With r2SCAN+SOC, we obtain for TiNbCN (Pmm2, no. 25) an atomic volume of 11 Å3/atom.

Calculations on LiNiCl₄ (P1̄, no. 2) with hybrid DFT (HSE06) yield a calculated monolayer band gap of 1.58 eV.

Calculations on Mg₆Ga₂N (Fm3̄m, no. 225) with DFT (LDA) yield a calculated E_gap of 0.0 eV.

With r2SCAN shifted to the HSE06 gap, we obtain for Ca3Mn3N5 (P-1) a n(0) of 3.31, a high-frequency dielectric constant of 11.0, a refractive index n (λ = 589 nm) of 2.82, a double refraction at long wavelengths of 0.504, a birefringence (λ = 589 nm) of 1.660 and an absorption threshold for vertical transitions at α = 1 μm⁻¹ of 1.35 eV.

With DFT (r2SCAN), we obtain for VAu₂ (Cmcm, no. 63) (under biaxial strain of +1.2% in the (010) plane) an atomic volume of 17 Å3/atom. Experiment gives unstrained VAu2 (Cmcm) a volume of 15.93 Å³/atom (diffraction).

With DFT-PBEsol, we obtain for Tl₂SnZn₂Te₄ (C2/m, no. 12) an E_f of -0.3 eV/atom.

With DFT (r2SCAN), we obtain for SrAuAs (P6₃/mmc, no. 194) an E_f of -1.1 eV/atom.

With r2SCAN+rVV10, we obtain for BaCu (R3̄m, no. 166) a shear modulus of 8.0 GPa, an elastic modulus (E) of 20.9 GPa, a Poisson's coefficient ν of 0.31, a D_calc of 4.79 g/cc, a K of 17.9 GPa and an A_U of 3.0.